Calculated properties

## Co2Pt2Ni in Imm2
PBEsol+DMFT results
Sommerfeld constant: 84.10 mJ/(mol K²)

## In2Ga4Sn in No. 65
r²SCAN results
ΔE_hull: 131 meV atom⁻¹
cohesive energy E_c: 2.64 eV/atom
electronic density of states at the Fermi level N(E_F): 0.41 per eV per atom
γ_band: 6.79 mJ/(mol K²)
mass per unit volume: 6.77 g/cc
formation energy with SOC: 0.133 eV/atom

## CoPt6In in No. 123, -1% biaxial strain in the (001) plane
PBEsol+DMFT results
remark: not the ground state
Sommerfeld constant: 53.880 mJ/(mol K²)

## NbP2 in C2/m
PBEsol+DMFT results
Sommerfeld constant: 0.303 mJ/(mol K²)

## Ca2NbWO6 in No. 14
r2SCAN+U results
heat capacity at constant volume (50 K): 27 J/(mol K)
heat capacity at constant volume (100 K): 84 J/(mol K)
heat capacity at constant volume (200 K): 161 J/(mol K)
heat capacity at constant volume (298 K): 198 J/(mol K)
heat capacity at constant volume (600 K): 234 J/(mol K)
heat capacity at constant volume (1000 K): 243 J/(mol K)

## V2Fe in No. 15, on the lattice of Mn2Fe
PBEsol+DMFT results
Sommerfeld constant: 11.754 mJ/(mol K²)

## Mo2SiGe3 in No. 38
PBEsol+DMFT results
Sommerfeld constant: 1.530 mJ/(mol K²)

## Co3CdN in No. 221
r²SCAN results
ΔE_hull: 77 meV atom⁻¹
cohesive energy E_c: 3.93 eV/atom
electronic density of states at the Fermi level N(E_F): 0.55 per eV per atom
γ_band: 6.45 mJ/(mol K²)
mass per unit volume: 9.02 g/cc

## Eu2PuMoO6 in C2/m
r2SCAN+U results
electronic density of states at the Fermi level N(E_F): 0.96 per eV per atom
γ_band: 22.7 mJ/(mol K²)
mass per unit volume: 8.65 g/cc
formation energy with SOC: -3.064 eV/atom
density of states at the Fermi energy including spin-orbit interaction: 1.03 per eV per atom

## wolframite-type MgWO4 in P2/c
r²SCAN results
average atomic volume at 300 K: 11.05 Å^3/atom
ρ(300 K): 6.81 g/cc
static-lattice bulk modulus: 148 GPa
modulus of hydrostatic compression at a temperature of 0 K: 144 GPa
modulus of hydrostatic compression at a temperature of 300 K: 141 GPa
C_p(300 K): 109.2 J/(mol K)
observed: volume = 11.00 Å³/atom (diffraction), density = 6.89 g/cm³, bulk modulus = 160 GPa (wolframite, powder, high-pressure x-ray diffraction), heat capacity = 109.08 J/(mol K) (298.15 K, low-temperature calorimetry)

## Cu9SbAs2S12 in I-42m
r²SCAN results
50 K vibrational entropy: 91 J/(mol K)
100 K vibrational entropy: 262 J/(mol K)
200 K vibrational entropy: 557 J/(mol K)
298 K vibrational entropy: 766 J/(mol K)
600 K vibrational entropy: 1164 J/(mol K)
1000 K vibrational entropy: 1466 J/(mol K)

## La5AuIn2 in No. 55
r²SCAN results
ΔE_hull: 34 meV atom⁻¹
cohesive energy E_c: 4.05 eV/atom
electronic density of states at the Fermi level N(E_F): 1.09 per eV per atom
γ_band: 20.64 mJ/(mol K²)
mass per unit volume: 7.25 g/cc
formation energy with SOC: -0.574 eV/atom

## Mg2Sc2Pd in I4/mmm
PBEsol+DMFT results
Sommerfeld constant: 7.015 mJ/(mol K²)

## CoGaSn2Te in No. 123
r²SCAN results
ΔE_hull: 139 meV atom⁻¹
cohesive energy E_c: 3.32 eV/atom
electronic density of states at the Fermi level N(E_F): 0.12 per eV per atom
γ_band: 1.45 mJ/(mol K²)
mass per unit volume: 7.13 g/cc
formation energy with SOC: -0.041 eV/atom

## AuAl phase
r²SCAN results
volumetric change from elements to compound: 2.63 %
heat of formation: -78.10 kJ/mol
E_hull (compound itself excluded from the hull): -0.76 kJ/mol
tensile modulus: 90.200 GPa
modulus of hydrostatic compression: 113.1 GPa
isotropic shear modulus G: 33.0 GPa

## Mg5Ag2 in No. 72
r²SCAN results
ΔE_hull: 30 meV atom⁻¹
cohesive energy E_c: 2.16 eV/atom
electronic density of states at the Fermi level N(E_F): 0.35 per eV per atom
γ_band: 5.81 mJ/(mol K²)
mass per unit volume: 3.95 g/cc